KTl2TaO4 (Cm)
functional: DFT (r2SCAN)
ε(0): 12.6

Ca3ZrO5 (calcium zirconium oxide) (Pmc2_1), spin polarization neglected
functional: DFT (r2SCAN)
E_f: -3.40 eV atom⁻¹

CaNiGe2 (calcium nickel germanide) (Cmcm)
functional: DFT (r2SCAN)
mean on-site interatomic force constant (IFC) for Ca: 71 N/m
mean on-site interatomic force constant (IFC) for Ni: 131 N/m
mean on-site interatomic force constant (IFC) for Ge: 121 N/m

La4YMg2 (R-3m)
functional: DFT (r2SCAN)
L*: 86
CIELAB red-green coordinate a*: 0.00
CIELAB b*: 3
chroma in the CIE L*a*b* colour space: 3

C38H30S2 (P-1)
functional: r2SCAN+rVV10
elastic tensor component C44: 6.6 GPa
elastic tensor component C55: 7.8 GPa
elastic tensor component C66: 3.8 GPa
elastic tensor component C14: 0.0 GPa
elastic tensor component C15: -2.4 GPa
elastic tensor component C16: -0.3 GPa

intermetallic Mn2Al3 (P4_132), at 600 kelvin
functional: DFT (r2SCAN)
heat-carrier mean free path (median): 11 nm
median speed of heat-carrying phonons: 3.4 km s⁻¹
median τ of heat-carrying phonons: 2.6 ps

C11H23N3OS2 (P-1)
functional: hybrid DFT (HSE06)
calculated direct band gap: 3.99 eV
calculated band gap in the presence of spin-orbit coupling: 3.99 eV

Sr2AuO2I (R-3m)
functional: DFT (PBEsol)
lowest zone-center optical phonon frequency (negative if imaginary): 51.46 1/cm
mean high-frequency relative permittivity: 4.309
zero-frequency electronic refractive index (directional average): 2.076
refractive index difference ne − no: 0.019

Fe3O2(PO4)2 (P2_1/c)
functional: r2SCAN+U
mean atoms-in-molecules (AIM) basin volume for Fe: 7.6 Å3
mean atoms-in-molecules (AIM) basin volume for P: 2.7 Å3
mean atoms-in-molecules (AIM) basin volume for O: 14.4 Å3

La2NbAsO8 (I-4m2), (100) in-plane biaxial strain of +2%, no out-of-plane cell relaxation
functional: revM11
calculated bandgap energy: 11.42 eV

BaMgF4 (barium magnesium fluoride) (Cmc2_1)
functional: r2SCAN0
a-axis length: 4.102 Å
b: 14.420 Å
unit-cell edge length c: 5.795 Å
expt.: a = 4.119, b = 14.476, c = 5.813 Å (100 K, diffraction, on the paper's own axes)

InGa2AlAs4 (indium gallium aluminum arsenide) (I-42m)
functional: hybrid DFT (HSE06)
E_f: -0.47 eV atom⁻¹

CrP2 (chromium phosphide) (P-6m2)
functional: DFT (PBEsol)
C44: 99.17 GPa
Hill-averaged Poisson ratio: 0.271
polycrystalline longitudinal elastic wave velocity vl: 7.528 km s⁻¹
polycrystalline shear wave velocity: 4.222 km s⁻¹
θD from the mean sound velocity: 581.2 K

Cu9SbAs2S12 (I-42m)
functional: DFT (r2SCAN)
cell volume per atom: 18.5 Å³/atom

ordered SrTe0.5S0.5 (R-3m)
functional: r2SCAN+rVV10
calculated density: 4.37 g cm⁻³
formation energy with respect to competing phases: 42 meV/atom
E_coh per atom: 4.59 eV atom⁻¹

Er3Fe2Ge3 (erbium iron germanide) (Cmcm)
functional: DFT (r2SCAN)
Vzz(Fe): 4.22 ×10²¹ V/m²
(Vxx − Vyy)/Vzz at the Fe site: 0.42

In7As2Sb5 (R3m)
functional: DFT (r2SCAN)
lowest zone-center optical phonon frequency (negative if imaginary): 21.40 1/cm
average lattice thermal conductivity at 300 K: 9.695 W/(m·K)
lattice thermal conductivity perpendicular to the c axis at 300 K: 10.05 W/(m·K)
κL,c(300 K): 8.982 W/(m·K)
average lattice thermal conductivity of the isotopically pure crystal at 300 K: 9.729 W/(m·K)

CsBi3Se5 (cesium bismuth selenide) (Pnma)
functional: DFT (PBE)
cell volume per atom: 34.3 Å³/atom
expt.: volume 32.86 Å³/atom (293 K, diffraction)

TlRa2LaCu2O7 (Pmm2)
functional: DFT (r2SCAN)
cell volume per atom: 15.7 Å³/atom

RbUH2Br8 (P-1)
functional: r2SCAN+rVV10
calculated bandgap energy: 1.57 eV

WVSiGe3 (Cm)
functional: DFT (LDA)
cell volume per atom: 14.0 Å³/atom

Ir7MoN16 (iridium molybdenum nitride) (P1)
functional: HSEsol
E_f: 0.22 eV atom⁻¹

Y6CSe5 (C2/m)
functional: DFT (LDA)
density of states within about 0.4 eV of the Fermi energy: 0.414 states/eV per atom

CaMnIrGe2 (I-4m2)
functional: DFT (r2SCAN)
rigidity modulus: 55.5 GPa
Young's modulus E: 141 GPa
Poisson's ratio (μ): 0.27
calculated density: 8.02 g cm⁻³
bulk modulus: 103 GPa
Ranganathan–Ostoja-Starzewski anisotropy index: 0.06